Simulation summary

GaAlTe$_3$ (Cc) / r2SCAN+rVV10 / stiffness coefficient c$_{44}$ 16.7 GPa / stiffness coefficient c$_{55}$ 17.6 GPa / stiffness coefficient c$_{66}$ 22.2 GPa / stiffness coefficient c$_{15}$ 7.2 GPa / stiffness coefficient c$_{25}$ -6.7 GPa / stiffness coefficient c$_{35}$ -1.0 GPa
CaPdSn (P-62m), 119Sn Mössbauer spectrum / r2SCAN meta-GGA / Sn isomer shift relative to CaSnO$_3$ or SnO$_2$ 1.87 mm/s / Mössbauer quadrupole splitting of tin -0.74 mm/s / EFG tensor eigenvalue V$_{zz}$ for Sn 8.89 ×10²¹ V/m² / (V$_{xx}$ − V$_{yy}$)/V$_{zz}$ at the Sn site 0.23
ordered Zr$_{0.5}$Ti$_{0.5}$GeO$_4$ (Immm) / DFT (PBEsol) (remark: without LO-TO splitting) / highest phonon wavenumber at q = 0 (without LO–TO splitting) 805 1/cm
CuNiZrTe$_3$ (C2/m) / r2SCAN meta-GGA / average QTAIM charge of Cu 0.10 e / average QTAIM charge of Ni 0.03 e / average QTAIM charge of Zr 1.70 e / average QTAIM charge of Te -0.61 e
Zn$_2$Sc$_3$AlO$_8$ (R$\bar{3}$m) / revTPSS / electron band mass 0.35 m_e
V$_{12}$IrGe$_3$ (Pmmm) / r2SCAN meta-GGA / density of electronic states at ε$_F$ 1.06 per eV per atom
Cu$_2$ZnO$_4$ (I4$_1$/amd) / r2SCAN meta-GGA / average on-site harmonic force constant for copper 429 N/m / average on-site harmonic force constant for zinc 157 N/m / average on-site harmonic force constant for oxygen 237 N/m
Bi$_2$CuMnO$_6$ (C2) / r2SCAN+U and HSE06 (remark: signs depend on the cell's orientation) / piezoelectric constant e$_{14}$ 0.89 C/m² / piezoelectric constant e$_{16}$ 0.79 C/m² / piezoelectric constant e$_{21}$ -1.39 C/m² / piezoelectric constant e$_{22}$ -4.73 C/m² / piezoelectric constant e$_{23}$ -1.76 C/m² / piezoelectric constant e$_{25}$ 1.07 C/m²
Y$_5$Sb$_4$Te (Immm) / r2SCAN+rVV10 / stiffness coefficient c$_{44}$ 28.6 GPa / stiffness coefficient c$_{55}$ 71.5 GPa / stiffness coefficient c$_{66}$ 28.8 GPa
ZnWO$_3$ (C2/m) / r2SCAN+U / maximum local moment m$_{max}$ 0.59 μ_B / min(E$_{non}$-FM) − E$_{FM}$ -128 meV per magnetic atom
Fe3Si (Fm-3m), -0.8% uniaxial strain along [001] / DFT-LDA / magnetization M 0.98 Bohr magnetons per atom; vs observed: unstrained Fe3Si (D0_3, Fm-3m): saturation moment per atom = 1.27 μB (6.5 K, bulk, prepared at 800 C)
Ti$_2$CoAl$_8$ (P4/mmm) / SCAN / density of states N(E) averaged over approximately E$_F$ ± 0.4 eV 0.438 states/eV per atom
BiO2 (Pnna) / r2SCAN meta-GGA / stiffness coefficient c$_{11}$ 166 GPa / stiffness coefficient c$_{12}$ 27.6 GPa / stiffness coefficient c$_{13}$ 75.6 GPa / stiffness coefficient c$_{22}$ 153 GPa / stiffness coefficient c$_{23}$ 65.3 GPa / stiffness coefficient c$_{33}$ 138 GPa
kesterite Cu$_{2}$GeS$_{4}$Zn (I$\bar{4}$, #82), cobalt dopant on a germanium site (Co$_{\mathrm{Ge}}$), 1/5 substitution / r2SCAN+rVV10 / calculated widest DOS gap near the Fermi level E$_F$ 0.861 eV / calculated energy gap between occupied and unoccupied states 0.000 eV; vs observed: undoped Cu2GeS4Zn (I-4): band gap = 2.25 eV (single crystal, spectroscopic ellipsometry at room temperature)
HfZr3B4 (Cm) / HSE06 hybrid DFT / density of states N(E) averaged over approximately E$_F$ ± 0.2 eV 0.396 states/eV per atom
BaLa2Te4 (Cmcm), (100) surface, ending in BaLa2Te4 over BaLa2Te4, from the bulk band edges / r2SCAN+rVV10 / E$_{vac}$ − E$_{CBM}$ 4.28 eV
SnTe$_2$Se$_6$ (C2/m) / r2SCAN and r2SCAN+rVV10 / optical dielectric constant 16.0 / ionic part of the relative permittivity 44.7 / n 4.00 / birefringence 1.259 / sub-bandgap reflectance 0.360 / electronic dipole polarizability 49.0 Å³ per formula unit
Pb$_2$SiGe$_2$ (Cm) / r2SCAN meta-GGA / wavenumber of the lowest-lying optical phonon at the Brillouin zone centre (negative if imaginary) 13.37 1/cm
MgCr$_2$O$_6$ (Amm2) / r2SCAN+U and HSE06 (remark: signs depend on the cell's orientation) / piezoelectric constant e$_{15}$ -0.04 C/m² / piezoelectric constant e$_{24}$ -0.14 C/m² / piezoelectric constant e$_{31}$ 0.03 C/m² / piezoelectric constant e$_{32}$ -0.19 C/m² / piezoelectric constant e$_{33}$ 0.31 C/m²
BiInS$_3$ (R3m) / SCAN+rVV10 / ΔH$_f$ -0.54 eV per atom
Hf$_6$PtSn$_2$ (P$\bar{6}$2m) / r2SCAN meta-GGA / density ρ 13.04 g/cm^3 / formation energy with respect to competing phases -24 meV per atom / energy of cohesion 6.16 eV per atom / density of states at the Fermi level 0.59 per eV per atom
L21 ScPd$_2$Al / r2SCAN meta-GGA / incompressibility 143 GPa
Y3Ni4In2 (C2/m) / r2SCAN meta-GGA / rigidity modulus 33.3 GPa / E-modulus 89.3 GPa / ν 0.34 / density ρ 6.98 g/cm^3 / incompressibility K 90.6 GPa / universal anisotropic index 0.51
YCo2Al2B (P4/mmm) / r2SCAN meta-GGA / calculated band gap 0.00 eV
Bi$_2$MgO$_4$ (C2/m), native O interstitial (O$_{\mathrm{i}}$) / r2SCAN with HSE06 band edges / emission linewidth at room temperature for electron capture by the -1 charge state 0.54 eV
ZnMo$_2$O$_7$ (P2$_1$) / r2SCAN meta-GGA (remark: signs depend on the cell's orientation) / piezoelectric constant e$_{34}$ 0.02 C/m² / piezoelectric constant e$_{36}$ 0.04 C/m²
NaCeP$_2$Se$_6$ (P2$_1$/c) / revPBE+D3 / ΔH$_f$ -0.75 eV per atom
L12 CrPt3 (Pm-3m), +1.5% biaxial strain in the (001) plane / HSE06 hybrid DFT / density of states N(E) averaged over approximately E$_F$ ± 0.2 eV 0.797 states/eV per atom / electron spin polarization in an energy window around E$_F$ 33.09 % / largest atomic spin magnetic moment 3.482 μ_B / strain energy per atom -1.237 meV per atom / average in-plane stress (tensile positive) 2.284 GPa; vs observed: unstrained CrPt3 (Pm-3m): ordered moment = 2.22 μB (for Cr, 300 K, ordered alloy)
ordered inverse spinel MgIn$_2$O$_4$ (P4$_1$22), temperature: 300 K / r2SCAN meta-GGA / cubic force at classical thermal amplitudes (% of harmonic) 17 / 100 × τ$_{4ph}$⁻¹/τ$_{total}$⁻¹ for heat-carrying modes 3 / percentage of lattice thermal conductivity from wave-like tunnelling 2
defect chalcopyrite CdGa$_2$Te$_4$ / derived from HSE06, and from the study of doping limits (r2SCAN+rVV10, against HSE06's band edges) / separation of the n-type and p-type Fermi-level pinning energies 1.07 eV
Ag$_6$Zn$_4$Al (Cmcm) / r2SCAN meta-GGA / EFG tensor eigenvalue V$_{zz}$ for Al 3.11 ×10²¹ V/m² / (V$_{xx}$ − V$_{yy}$)/V$_{zz}$ at the Al site 0.19 / magnitude of the Al quadrupole coupling constant 11.0 MHz / highest-frequency Al NQR line 3.28 MHz
MgCN$_2$(01$\bar{1}$2)/CaCd$_2$P$_2$(10$\bar{1}$1) interface / r2SCAN+rVV10 / interfacial work of separation 0.45 J/m^2 / shortest interfacial contact distance 2.44 Å / potential step due to the interface dipole -0.47 eV